Computed values

Fe2Co3Ge [P-3m1], j: 0.3, double counting: fixed, bands: r2scan, kelvin: 600 by r²SCAN+DMFT at 600 K with J = 0.3 eV and a fixed double counting, paramagnetic, with an assumed rate for phonons → DMFT resistivity in the paramagnetic state at 600 K 65.9 μΩ·cm
YSc2InN [P4/mmm], +0.75% uniaxial strain along [110] by GGA-PBEsol → lowest optical phonon frequency at Γ (imaginary shown as negative) 112.8 cm⁻¹
Ba3Lu4O9 [R32] by r²SCAN → Raman shift of the strongest line 158 cm⁻¹, percentage share of the strongest Raman line in the spectrum's area 14, Raman scattering efficiency S of the strongest mode 38 ×10⁻⁹ per cm per sr, Raman scattering efficiency integrated over the whole spectrum 260 ×10⁻⁹ per cm per sr, average electronic dielectric constant 4.02
Cs5SiP3 [Pnma] by r²SCAN+rVV10 (remark: without LO-TO splitting) → ω_max(Γ) 521 cm⁻¹
Sm₃OsO₇(001) [Cmcm], outermost layer 2 O, subsurface SmOs, from the bulk band edges by r²SCAN (remark: 4f levels left out) → conduction band minimum below the vacuum level 4.03 eV
RbKZnTe [F4̄3m], keeping the RbKHgTe lattice by HSE → calculated band gap 2.27 eV
NiIr₂Cu [P4mm] by r²SCAN (remark: the magnetic order is undecided) → site magnetic moment (max.) 0.48 μB, μ_0M_s 0.12 T, abs((N_↑ − N_↓)/(N_↑ + N_↓)) at EF 17 %, min(E_non-FM) − EFM 2 meV per magnetic atom
CsK3Ag2As2 [Pm] by r²SCAN+rVV10 → energy above the convex hull 18 meV per atom, cohesive energy 2.47 eV/atom, mass per unit volume 4.15 g/cc
HgTlN3O6 [R3] by HSE → mean atomic volume 15.3 Å^3/atom
AgCoPtO₄(101) [Imma], outermost layer half a plane of Co, subsurface Ag, from the bulk band edges by HSE → conduction band minimum below the vacuum level 2.69 eV
Hf₂Be₂Tl [Cmmm] by r²SCAN → average Bader volume of Hf 16.2 Å³, average Bader volume of Be 7.4 Å³, average Bader volume of Tl 28.8 Å³
La₈AsSe₃S₄ [R3̄m] by r²SCAN+rVV10 → real part of the dielectric constant at a wavelength of 633 nm -0.89, imaginary dielectric function ε2(633 nm) 1.9
Ti₃PdC₂ [P6₃/mmc] by r²SCAN → absorption cross section per unit volume of a small sphere in water from 400 to 700 nm 14 μm²/μm³, absorption cross section per unit volume of a small sphere in water from 700 to 1350 nm 5.6 μm²/μm³
La2PtGa10 [I4/mmm] by MACE-MPA-0 (machine-learned potential) (remark: without LO-TO splitting) → ω_max(Γ) 241 cm⁻¹
KMgBi [P4/nmm] by RS-DDH → calculated smallest direct gap 1.072 eV [experimental value: band gap = 0.02 eV (single crystal, 5.2 K, scanning tunnelling spectroscopy)]
BaCuO₆I [P312] by r²SCAN → mean atomic volume 14.9 Å^3/atom
Rb₂Cr₂O₇ [C2/c] by r²SCAN → phonon cutoff frequency 1040 cm⁻¹, frequency of the highest longitudinal optical (LO) mode at the Γ point 1040 cm⁻¹, average phonon wavenumber 364 cm⁻¹, first-moment Debye temperature 699 K, maximum phonon gap 178 cm⁻¹, energy of zero-point lattice vibrations 67.7 meV per atom
Ni₂Pt₃Zn₄ [C2/m] by r²SCAN → formation energy from the elements -0.40 eV/atom
Ag₃AsO₄ [R3c] by r²SCAN with spin–orbit coupling (remark: The undoped crystal's own electrons and holes change the coefficient by 10 μV/K or more up to 10¹⁸ per cm³ at 300 K, up to 10²⁰ at 600 K and up to 10²⁰ at 900 K, and the second set's often at heavier doping and lower temperature too. Those values, of which some even have their sign reversed, hang on the gap, and on giving electrons and holes the same relaxation time. r2SCAN usually makes a gap too narrow. HSE06 gives these bands a gap of 1.40 eV) → thermopower S (undoped, T = 300 K) -414 uV/K, thermopower S (undoped, T = 600 K) -252 uV/K, thermopower S (undoped, T = 900 K) -198 uV/K
RbP [Pnma] by r²SCAN+rVV10 → formation energy from the elements -0.45 eV/atom
NiIrSi [F4̄3m] by r²SCAN → mean atomic volume 13.4 Å^3/atom
EuFeCoP₂ [I4̄m2] by GGA-PBEsol → mean atomic volume 14.6 Å^3/atom
Sr₂Au₄Al₃Ge [P4̄m2] by r²SCAN → average Bader volume of Sr 18.6 Å³, average Bader volume of Au 31.4 Å³, average Bader volume of Al 10.1 Å³, average Bader volume of Ge 19.7 Å³
PtI3 [P321] by GGA-PBEsol → mean atomic volume 32.8 Å^3/atom